Simulation summary

HSE06+D3 predicts that AlClSe (Pmmn, orthorhombic) (pressure: 1.5 GPa) has a largest Cl–ligand distance in the first coordination shell of 2.345 Å and a change in cell volume of -5.743 %.

r2SCAN predicts that NiCoB glass (atomic ratio Ni:Co:B = 46:38:16) (remark: a learned potential made the glass) has a harmonic cV at 500 K of 0.463 kJ/(kg K) and a harmonic cV at 600 K of 0.470 kJ/(kg K).

r2SCAN gives Mg2Pd3Au (Cmmm) a ρλ along the worst axis of 16.4 ×10⁻¹⁶ Ω m².

r2SCAN shifted to the HSE06 gap gives PuNbO4 (C2/c) a static refractive index n(0) of 2.23, an optical dielectric constant of 4.99, a real refractive index (589 nm) of 2.35, an optical birefringence (λ → ∞) of 0.124, a refractive-index anisotropy at 589 nm of 0.173 and a threshold energy for direct absorption of 1 per micrometer of 2.72 eV.

HSE06 predicts that Li8ScO6 (R-3) has a max abs(m) in O atomic spheres of 0.16 μB.

r2SCAN gives Ge2S3Sc6Si (C2/m, monoclinic) a mean net atomic charge of Sc from Bader analysis of 1.63 e, a mean net atomic charge of Ge from Bader analysis of -1.77 e, a mean net atomic charge of Si from Bader analysis of -1.80 e and a mean net atomic charge of S from Bader analysis of -1.48 e.

r2SCAN+U gives SrCrTi(PO4)3 (R3c) an E_above_hull of 2 meV atom⁻¹ and a mass density of 3.35 g/cm3.

HSE06 + SOC gives electrons in AsGa3S3 (Cm, monoclinic) a thermoelectric power at 600 K and a carrier density of 1e+18 cm⁻³ of -413 uV/K, a thermoelectric power at 600 K and a carrier density of 1e+19 cm⁻³ of -232 uV/K and a thermoelectric power at 600 K and a carrier density of 1e+20 cm⁻³ of -114 uV/K.

r2SCAN+rVV10 predicts that ScTe4 (P4/mcc, tetragonal) has a K0 of 30 GPa.

r2SCAN predicts that Ni2PdPt3 (P4/mmm, tetragonal) has an interband contribution to ε2 at 0.5 eV of 114, an interband contribution to ε2 at 0.75 eV of 69, an interband contribution to ε2 at 1 eV of 45, an interband contribution to ε2 at 1.25 eV of 35, an interband contribution to ε2 at 1.5 eV of 29 and an interband contribution to ε2 at 2 eV of 20.

r2SCAN+D3(BJ) predicts that Sb2AsS2 (C2/m) (+3% biaxial strain in the (100) plane) has a mean atomic volume of 25.4 Å^3/atom. When unstrained Sb2AsS2 (C2/m) is measured, the volume is 24.04 Å³/atom (diffraction).

r2SCAN+U predicts that AlCa2MoO5 (Cc, monoclinic) has a bulk/shear modulus ratio of 2.47, a longitudinal sound velocity vL of 7.07 km s⁻¹, a vt of 3.63 km s⁻¹, a mean acoustic wave velocity of 4.06 km s⁻¹, a ΘD of 516 K and an amorphous limit of the lattice thermal conductivity of 1.5 W/(m K).

HSE06 predicts that electrons in Dy2O2Te (I4/mmm, tetragonal) has a thermoelectric power at 300 K and a carrier density of 1e+18 cm⁻³ of -618 uV/K, a thermoelectric power at 300 K and a carrier density of 1e+19 cm⁻³ of -420 uV/K, a thermoelectric power at 300 K and a carrier density of 1e+20 cm⁻³ of -222 uV/K and a thermoelectric power at 300 K and a carrier density of 1e+21 cm⁻³ of -46 uV/K.

HSE06 gives a La-on-Pd antisite (LaPd) in LaO6PdSb (P312, trigonal) (remark: further charges may be stable) a charge-state transition level (0/−) referenced to the VBM of 0.47 eV and a charge-state transition level (0/−) under the CBM of 3.08 eV.

r2SCAN+U gives FeO6Sr2Te (P-1, triclinic) a stiffness coefficient c44 of 58.7 GPa, a stiffness coefficient c55 of 30.2 GPa, a stiffness coefficient c66 of 21.6 GPa, a stiffness coefficient c14 of 5.1 GPa, a stiffness coefficient c15 of 1.6 GPa and a stiffness coefficient c16 of -3.0 GPa.

r2SCAN+rVV10 gives AuMnTe2 (P21/m, monoclinic) a Drude plasma frequency of 2.57 eV, a root mean square (RMS) electron velocity on the Fermi surface of 4.80 ×10⁵ m/s, a bulk resistivity × electron mean free path of 38.1 ×10⁻¹⁶ Ω m², an ωp,min of 0.44 eV, a largest principal plasma frequency of 3.32 eV and a product of resistivity and electron mean free path along the most favourable axis of 22.3 ×10⁻¹⁶ Ω m².